DFT results

| Crystal | Symmetry | System | Method | Remark | Result | experiment |
|---|---|---|---|---|---|---|
| Ga₅Sn₂As₇I₂ | Imm2 | - | r2SCAN+rVV10 | - | electron effective mass m* 0.13 mₑ | - |
| Y₂CI₂ | P3̄m1 | temperature: 300, bands: hse06, carriers: electrons, doping: 19 | strained cells' levels (r2SCAN, without spin-orbit coupling) | - | deformation potential constant E1 for electrons 2.9 eV | - |
| CdZnTe₂ | R3m | - | PET-OMAD-S (machine-learned potential) | - | elastic constant C44 16.10 GPa; Voigt-Reuss-Hill Poisson ratio ν_VRH 0.311; isotropic aggregate VP 3.385 km s⁻¹; speed of sound (shear waves, polycrystal) 1.771 km s⁻¹; ΘD (elastic) 187.6 K | - |
| Pr₂ONI | I4̄m2 | - | r²SCAN | - | formation enthalpy -2.30 eV per atom | - |
| NaInSe2 | R-3m | - | HSE06 | - | theoretical minimum direct band gap 2.11 eV | - |
| C₂SbH₆Cl | P2₁/m | - | r2SCAN+rVV10 | - | net magnetic moment μ 0.00 μB per atom | - |
| SrBe2N2 | I4/mcm | - | HSE06 | - | theoretical minimum direct band gap 3.18 eV | - |
| Mg₄NiSiH₄ | C2/m | - | r²SCAN | - | V/N 12.8 Å^3/atom | - |
| K₄ZnAs₂ | R3̄m | +1% biaxial strain in the (0001) plane | PET-MAD-S 1.6 (machine-learned potential) | - | lowest zone-centre optic mode frequency (negative when imaginary) 39.88 cm⁻¹; mean κ_lat (T = 300 K) 1.003 W/(m K); basal-plane (⊥ c) lattice thermal conductivity at T = 300 K 1.075 W/(m K); κL,c(300 K) 0.858 W/(m K); isotopically pure lattice thermal conductivity κ_pure at 300 K, averaged over x, y and z 1.006 W/(m K) | - |
| KIrO₃ | Cmcm | - | r²SCAN | - | formation enthalpy -1.20 eV per atom | - |
| K₃LiI₄ | Pm3̄m | - | PBE | - | V/N 42.5 Å^3/atom | - |
| WMoIrAg | Pmm2 | - | PBEsol | - | lowest zone-centre optic mode frequency (negative when imaginary) 101.1 cm⁻¹; λ 0.592; mean free path of electrons at 300 K 4.465 nm | - |
| Ti2CuAl | P4/mmm | - | HSE06 | - | mass density 5.06 g/cm³ | - |
| Bi₃SbS₃Te₃ | - | two-dimensional crystal | PBEsol | doubtful | ionization potential 5.70 eV | - |
| vanadium(III) oxyfluoride | Pmn2₁ | - | PBE+U | - | mass density 4.17 g/cm³ | VOF (rutile, P42/mnm): density = 4.41 g/cm³ (X-ray density, X-ray cell) |
| HfNi₂Zn | Fm3̄m | - | r²SCAN | - | formation enthalpy -0.42 eV per atom | - |
| gallium monophosphide | - | -3% biaxial strain in the (111) plane, other dimensions held | PBEsol | - | avg. NN distance rNN 2.303 Å; minimum first-shell distance around Ga 2.303 Å; longest Ga–neighbour distance in the first coordination sphere 2.324 Å | - |
| Nb₇C | I4/mmm | - | r2SCAN+rVV10 | - | mass density 8.36 g/cm³; atomisation energy per atom 7.04 eV per atom; Fermi-level density of states 0.83 per eV per atom | - |
| zinc monoselenide | P6₃/mmc | - | PBEsol | - | B0 82 GPa | ZnSe (zincblende, F-43m): bulk modulus = 62.4 GPa |
| Cu₂VO₃(PO₄) | Cm | - | r²SCAN | - | E_hull (compound itself excluded from the hull) 7 meV/atom | - |
| TlLaS₂ | R3̄m | - | r2SCAN+rVV10 | - | net magnetic moment μ 0.00 μB per atom | - |
| bcc elemental tantalum | - | -0.5% biaxial strain in the (001) plane | r²SCAN | - | e-ph resistivity at 300 K (I ∥ ab) 14.09 micro-ohm cm; phonon contribution to the c-axis resistivity at 300 K 14.37 micro-ohm cm; λ 1.019; mean free path of electrons at 300 K 3.389 nm | unstrained Ta (Im-3m): resistivity = 13.5 μΩ cm (298 K), electron–phonon coupling constant = 0.69 (empirical, from tunnelling or Tc measurements); unstrained Ta (bcc, Im-3m): resistivity = 13.1 μΩ cm |
| TbBi | Fm-3m | - | r2SCAN+rVV10 | - | V/N 31.2 Å^3/atom | volume = 30.96 Å³/atom (diffraction) |
| stannite Cu₂HgGeS₄ | I4̄2m | - | a fit to the RPA's screening (on r2SCAN's bands) | - | screening parameter μ 1.26 Å⁻¹ | - |